r2SCAN+U gives triclinic Mn3Fe4(PO4)6 (P-1, triclinic) a G-modulus of 35.6 GPa and a modulus of elasticity of 94.8 GPa.
HSE06 gives rocksalt ZrC a volume per atom of 12.9 Å^3/atom. As measured, it has a volume of 12.98 Å³/atom (298 K, diffraction).
r²SCAN gives PdPtAl (Pnma) an interband contribution to ε_2 at 0.5 eV of 52, an interband contribution to ε_2 at 0.75 eV of 40, an interband contribution to ε_2 at 1 eV of 36, an interband contribution to ε_2 at 1.25 eV of 31, an interband contribution to ε_2 at 1.5 eV of 25 and an interband contribution to ε_2 at 2 eV of 21.
r2SCAN+rVV10 with HSE06 band edges predicts that a film of Pm-3m AuZn(100) on F-43m InP(110) (remark: this method failed a lab check: a barrier's change between two metals on one substrate) has a Schottky barrier Φ_n of 0.552 eV and a Schottky barrier Φ_p of 0.830 eV.